{"compound": "ClFN₂Th₂", "space_group": "P4/nmm", "method": "DFT (r2SCAN)", "volume per atom [Å³ per atom]": 17.8}
{"compound": "ordered Ta₀.₅Nb₀.₅Mo", "space_group": "P2/m", "method": "DFT (PBEsol)", "volume per atom [Å³ per atom]": 16.3}
{"compound": "LiSi8", "space_group": "P-6m2", "method": "DFT (r2SCAN)", "volume per atom [Å³ per atom]": 18.5}
{"compound": "Mo₄O₁₁", "space_group": "Pc", "method": "r²SCAN+U", "volume per atom [Å³ per atom]": 15.4, "lab value": "Mo4O11 (Pna21): volume 15.03 Å³/atom (diffraction)"}
{"compound": "AlLiMgO₃", "space_group": "Imm2", "method": "DFT (r2SCAN)", "volume per atom [Å³ per atom]": 8.3}
{"compound": "B1 PbSe", "system": "at 4 GPa", "method": "DFT (r2SCAN)", "volume per atom [Å³ per atom]": 27.6, "lab value": "PbSe (Fm-3m) at ambient pressure: volume 28.45 Å³/atom (120 K, diffraction)"}
{"compound": "NbW₂", "space_group": "P3̄m1", "method": "DFT (r2SCAN)", "volume per atom [Å³ per atom]": 16.5}
{"compound": "As₂Au₃Rb₃", "space_group": "R3̄m", "method": "r²SCAN+rVV10", "volume per atom [Å³ per atom]": 29.2}
{"compound": "B₄Cr₄HNi", "space_group": "Imm2", "method": "DFT (r2SCAN)", "volume per atom [Å³ per atom]": 8.1}
{"compound": "skutterudite RhSb₃", "method": "DFT (r2SCAN)", "volume per atom [Å³ per atom]": 25.2, "lab value": "volume 24.59 Å³/atom (diffraction)"}
{"compound": "STi", "space_group": "P6̄m2", "method": "DFT (LDA)", "volume per atom [Å³ per atom]": 14.1, "lab value": "STi (R-3m): volume 14.86 Å³/atom (diffraction)"}
{"compound": "Ru2RhNi", "space_group": "P3m1", "method": "DFT (r2SCAN)", "volume per atom [Å³ per atom]": 12.9}
{"compound": "hexagonal diamond Si", "space_group": "P63/mmc", "system": "+0.5% uniaxial strain along [11-20]", "method": "SCC-DFTB (tight binding)", "volume per atom [Å³ per atom]": 20.4, "lab value": "unstrained Si (Fd-3m): volume 20.02 Å³/atom (diffraction)"}
{"compound": "AgPbTe₂Tl", "space_group": "R3̄m", "method": "r²SCAN+rVV10", "volume per atom [Å³ per atom]": 31.3}
{"compound": "rocksalt CTa", "space_group": "Fm3̄m", "system": "at 5 GPa", "method": "DFT (PBEsol)", "volume per atom [Å³ per atom]": 10.8, "lab value": "CTa (Fm-3m) at ambient pressure: volume 11.04 Å³/atom (diffraction)"}
{"compound": "B₉Gd", "space_group": "P4/mmm", "method": "DFT (r2SCAN)", "volume per atom [Å³ per atom]": 10.5}
{"compound": "Pt", "space_group": "Fm-3m", "method": "DFT (r2SCAN)", "volume per atom [Å³ per atom]": 15.3, "lab value": "volume 15.08 Å³/atom (diffraction)"}
{"compound": "cubic diamond (C)", "system": "at 15 GPa", "method": "DFT (r2SCAN)", "volume per atom [Å³ per atom]": 5.5, "lab value": "C (Fd-3m) at ambient pressure: volume 5.67 Å³/atom (diffraction)"}
{"compound": "SbTe₄Th₂", "space_group": "P4₂/nmc", "method": "r²SCAN+rVV10", "volume per atom [Å³ per atom]": 30.5}
{"compound": "Al₃N₂P", "space_group": "P3m1", "method": "DFT (PBEsol)", "volume per atom [Å³ per atom]": 13.2}
{"compound": "Mn2RhIr", "space_group": "P4/mmm", "method": "DFT (PBE)", "volume per atom [Å³ per atom]": 13.4}
{"compound": "LiPtSb", "space_group": "F4̄3m", "method": "DFT (r2SCAN)", "volume per atom [Å³ per atom]": 19.3}
{"compound": "CoO₆RuSr₂", "space_group": "C2/m", "method": "r²SCAN+rVV10", "volume per atom [Å³ per atom]": 11.8}
{"compound": "Cl₆MnTi₂", "space_group": "P3̄1m", "method": "r²SCAN+U+rVV10", "volume per atom [Å³ per atom]": 22.9}